Calculated properties

## NbRuSb half-Heusler
PET-OMAD-S (machine-learned potential) results
modulus of rigidity (Hill average): 61.05 GPa
E_VRH: 163.3 GPa
elastic stiffness c11: 251.5 GPa
elastic stiffness c12: 125.4 GPa
elastic stiffness c44: 59.76 GPa
ω_max(Γ) of the simulation cell: 233.6 1/cm

## hexagonal TiWCo6 [No. 187]
PET-OMat-S (machine-learned potential) results
modulus of rigidity (Hill average): 114.8 GPa
E_VRH: 293.2 GPa
elastic stiffness c11: 387.6 GPa
elastic stiffness c12: 151.8 GPa
elastic stiffness c13: 120.3 GPa
elastic stiffness c33: 408.5 GPa

## MgAg2Al [Fm-3m]
PET-OMAD-S (machine-learned potential) results
modulus of rigidity (Hill average): 25.59 GPa
E_VRH: 69.74 GPa
elastic stiffness c11: 94.60 GPa
elastic stiffness c12: 79.66 GPa
elastic stiffness c44: 54.51 GPa
ν_VRH: 0.363

## hexagonal CdS [No. 186], lattice fixed to that of CdSe
PBEsol results
modulus of rigidity (Hill average): 19.38 GPa
E_VRH: 48.32 GPa
elastic stiffness c11: 59.45 GPa
elastic stiffness c12: 20.86 GPa
elastic stiffness c13: 15.28 GPa
expt.: unstrained CdS (P63mc): C12 52.12 GPa (quoted from Bolef et al.); unstrained CdS (greenockite, P63mc): C11 83.1 GPa (single crystal, 298 K, constant electric field); unstrained CdS (hexagonal (6mm), P63mc): C13 46.4 GPa (single crystal); unstrained CdS (hexagonal, P63mc): shear modulus 15 GPa (293 K, polycrystal average from single-crystal data), Young's modulus 42 GPa (polycrystal, 293 K)

## hexagonal LiBC [No. 194]
PBEsol results
modulus of rigidity (Hill average): 136.0 GPa
E_VRH: 316.4 GPa
elastic stiffness c11: 655.5 GPa
elastic stiffness c12: 95.33 GPa
elastic stiffness c13: -2.35 GPa

## tetragonal TaNbRu2Sb2 [No. 115]
PBEsol results
modulus of rigidity (Hill average): 73.58 GPa
E_VRH: 195.6 GPa
ω_max(Γ) of the simulation cell: 257.5 1/cm
ΔE_mix vs. F-43m TaRuSb and F-43m NbRuSb: -1.038 meV per atom
ν_VRH: 0.329
polycrystalline longitudinal sound velocity: 5.265 km s⁻¹

## half-Heusler TaRuSb
PBEsol results
modulus of rigidity (Hill average): 75.87 GPa
E_VRH: 201.5 GPa
elastic stiffness c11: 293.9 GPa
elastic stiffness c12: 145.3 GPa
elastic stiffness c44: 76.93 GPa
ν_VRH: 0.328

## In4AsN3 [P-43m]
PBEsol results
modulus of rigidity (Hill average): 36.28 GPa
E_VRH: 97.48 GPa
elastic stiffness c11: 134.8 GPa
elastic stiffness c12: 88.15 GPa
elastic stiffness c44: 48.76 GPa
ν_VRH: 0.343

## trigonal CdHgTe2 [No. 156]
r²SCAN+D3(BJ) results
modulus of rigidity (Hill average): 13.46 GPa
E_VRH: 36.50 GPa
elastic stiffness c11: 61.38 GPa
elastic stiffness c12: 36.04 GPa
elastic stiffness c13: 28.03 GPa

## Ga2AlP2N [I-4m2]
PET-OMat-S (machine-learned potential) results
modulus of rigidity (Hill average): 57.07 GPa
E_VRH: 142.7 GPa
elastic stiffness c11: 185.6 GPa
elastic stiffness c12: 35.38 GPa
elastic stiffness c13: 67.74 GPa
elastic stiffness c33: 143.7 GPa

## AlSb, [001] axis strained uniaxially by -1.5%
PBEsol results
modulus of rigidity (Hill average): 29.16 GPa
E_VRH: 74.32 GPa
strain energy E_s: 1.072 meV per atom
σ (uniaxial, tension positive): -0.792 GPa
ν_VRH: 0.274
expt.: unstrained AlSb (F-43m): Young's modulus 83 GPa (polycrystal, 298 K); unstrained AlSb (zincblende, F-43m): shear modulus 31.1 GPa (isotropic polycrystal average), Poisson's ratio 0.33

## orthorhombic SiGe [No. 44]
PBEsol results
modulus of rigidity (Hill average): 40.53 GPa
E_VRH: 102.8 GPa
ν_VRH: 0.268
empirically estimated Vickers hardness: 6.120 GPa
polycrystalline longitudinal sound velocity: 5.868 km s⁻¹
isotropic aggregate V_S: 3.302 km s⁻¹

## monoclinic Ta2AsP [No. 7]
PET-OMAD-S (machine-learned potential) results
modulus of rigidity (Hill average): 99.68 GPa
E_VRH: 255.0 GPa
ω_max(Γ) of the simulation cell: 378.2 1/cm
ΔE_mix vs. I41md TaP and I41md TaAs: 16.72 meV per atom
ν_VRH: 0.279
polycrystalline longitudinal sound velocity: 5.221 km s⁻¹

## cubic Na2O [No. 225]
PET-OMAD-S (machine-learned potential) results
modulus of rigidity (Hill average): 29.85 GPa
E_VRH: 74.45 GPa
elastic stiffness c11: 105.7 GPa
elastic stiffness c12: 20.82 GPa
elastic stiffness c44: 23.51 GPa
ω_max(Γ) of the simulation cell: 343.3 1/cm

## orthorhombic TaNbMo2 [No. 35]
PET-OMAD-S (machine-learned potential) results
modulus of rigidity (Hill average): 61.89 GPa
E_VRH: 168.8 GPa
ν_VRH: 0.364
polycrystalline longitudinal sound velocity: 4.948 km s⁻¹
isotropic aggregate V_S: 2.290 km s⁻¹
θ_D^el: 302.4 K

## α-MoB2 [No. 191], at a pressure of 15 GPa
PET-OMAD-S (machine-learned potential) results
modulus of rigidity (Hill average): 208.9 GPa
E_VRH: 519.1 GPa
elastic stiffness c11: 651.5 GPa
elastic stiffness c12: 137.6 GPa
elastic stiffness c13: 232.5 GPa
elastic stiffness c33: 518.9 GPa
expt.: MoB2 (phase not stated) at ambient pressure: Young's modulus 569 GPa

## zinc-blende BeSe [F-43m]
PBEsol results
modulus of rigidity (Hill average): 53.69 GPa
E_VRH: 131.5 GPa
elastic stiffness c11: 131.2 GPa
elastic stiffness c12: 53.92 GPa
elastic stiffness c44: 66.93 GPa
ω_max(Γ) of the simulation cell: 610.9 1/cm

## trigonal GaAlP2 [No. 156]
PBEsol results
modulus of rigidity (Hill average): 47.78 GPa
E_VRH: 120.9 GPa
elastic stiffness c11: 155.9 GPa
elastic stiffness c12: 57.12 GPa
elastic stiffness c13: 41.08 GPa

## rhombohedral Ti2AlB6 [No. 166]
PET-OMAD-S (machine-learned potential) results
modulus of rigidity (Hill average): 204.7 GPa
E_VRH: 472.8 GPa
ω_max(Γ) of the simulation cell: 944.6 1/cm
ΔE_mix vs. P6/mmm TiB2 and P6/mmm AlB2: 11.80 meV per atom
ν_VRH: 0.155
polycrystalline longitudinal sound velocity: 11.03 km s⁻¹

## rhombohedral ZnSiN2 [No. 160], under biaxial strain of +3% in the (11-20) plane
PBEsol results
modulus of rigidity (Hill average): 89.31 GPa
E_VRH: 221.6 GPa
strain energy E_s: 19.82 meV per atom
direction-averaged in-plane stress σ_ip (positive for tension): 10.23 GPa
ν_VRH: 0.240

## P-Ti3AlC
PET-OMAD-S (machine-learned potential) results
modulus of rigidity (Hill average): 91.84 GPa
E_VRH: 228.5 GPa
elastic stiffness c11: 308.2 GPa
elastic stiffness c12: 68.88 GPa
elastic stiffness c44: 76.86 GPa
ν_VRH: 0.244
expt.: shear modulus 83.4 GPa (powder), Young's modulus 208.9 GPa (powder), Poisson's ratio 0.25 (powder)

## PdNi3Ti2Si2 [Pmm2]
PET-OMat-S (machine-learned potential) results
modulus of rigidity (Hill average): 30.01 GPa
E_VRH: 84.92 GPa

## cubic SrF2 [Fm-3m], at 12 GPa
PBEsol results
modulus of rigidity (Hill average): 38.86 GPa
E_VRH: 105.7 GPa
elastic stiffness c11: 179.9 GPa
elastic stiffness c12: 98.30 GPa
elastic stiffness c44: 37.63 GPa
expt.: SrF2 (Fm-3m) at ambient pressure: Young's modulus 89 GPa, C11 125 GPa (single crystal, 298 K, adiabatic), C44 31.9 GPa (298 K, ultrasonic pulse superposition); SrF2 (cubic, Fm-3m) at ambient pressure: shear modulus 35 GPa (polycrystal, 293 K); SrF2 (fluorite, Fm-3m) at ambient pressure: C12 43.05 GPa (single crystal, 300 K, ultrasonic)

## CdI2-type ZrSe2
rev-vdW-DF2 results
modulus of rigidity (Hill average): 24.20 GPa
E_VRH: 58.48 GPa
elastic stiffness c11: 109.2 GPa
elastic stiffness c12: 22.30 GPa
elastic stiffness c13: 8.68 GPa